DFT results

TiCl2 (Fm-3m)
functional: PBEsol
minimum optical phonon frequency ω_min at the Γ point (imaginary modes negative): 193.1 cm⁻¹

La2CuCoO6 (R-3)
functional: r2SCAN+rVV10
site magnetic moment (max.): 0.83 μ_B
magnetisation μ_0M: 0.21 T
lowest energy among non-FM spin configurations, referenced to FM: 46 meV per magnetic atom

Sr₂MgGe₂O₇ (#15)
functional: r²SCAN
magnetic moment per atom: 0.00 μ_B/atom

KNa₂BN₂ (#139)
functional: r2SCAN+rVV10
V/N: 14.9 Å³ per atom

RbNaSb₂S₄ (#13)
functional: r2SCAN+rVV10
mass per unit volume: 3.64 g cm⁻³
cohesive energy (E_coh): 3.29 eV/atom

γ-iron disilicide
functional: r²SCAN
V/N: 12.9 Å³ per atom
experimental value: FeSi2 (P4/mmm): volume 12.88 Å³/atom (diffraction)

Lu₃Zn₂P₃S₂ (#160)
functional: HSE06
bulk modulus calculated with the HSE06 hybrid functional: 82 GPa
G_HSE06: 47 GPa
HSE06 Young's modulus: 120 GPa

cubic lithium bismuthide (#225)
functional: r2SCAN+rVV10
compression modulus: 31 GPa

Ti₅ZnGa₂ (#140)
functional: r²SCAN
mass per unit volume: 5.73 g cm⁻³
energy relative to competing phases: 7 meV per atom
cohesive energy (E_coh): 4.22 eV/atom
total density of states (TDOS) at E_F: 0.66 per eV per atom

Ni₄CrCl₁₀ (#12)
functional: r2SCAN+U+rVV10
site magnetic moment (max.): 3.41 μ_B
magnetisation μ_0M: 0.15 T
lowest energy among non-FM spin configurations, referenced to FM: -19 meV per magnetic atom

manganese ferrite (#74)
functional: r2SCAN+U
formation enthalpy: -1.80 eV/atom
experimental value: MnFe2O4 (Fd-3m): formation enthalpy -1230 kJ/mol (298 K, thermochemical tables)

AsAlNSb (R3m), on the lattice of InAlNSb
functional: r²SCAN
avg. NN distance r_NN: 2.177 Å
mean distance between the arsenic site and the 3 closest atoms: 2.278 Å

KZnHF₂ (#123)
functional: the Bethe-Salpeter equation (on r2SCAN's bands)
BSE binding energy of the lowest singlet exciton: 0.659 eV
energy of the first bright exciton relative to the lowest singlet exciton: 0.000 meV
total oscillator strength per unit volume of the lowest-energy bright exciton: 2.78 per nm³
oscillator strength f of the lowest-energy bright exciton, maximized over light polarization: 8.3 per nm³
singlet–triplet exchange splitting of the lowest exciton: 399.2 meV

SrCaScVO₆ (#82)
functional: LDA+U
remark: doubtful
hole effective mass (harmonic mean over directions): 2.090 mₑ

Ac₃ZrAs₅ (#176)
functional: r²SCAN
formation enthalpy: -1.47 eV/atom

NaAlS₂ (#166)
functional: r²SCAN
energy relative to competing phases: 41 meV per atom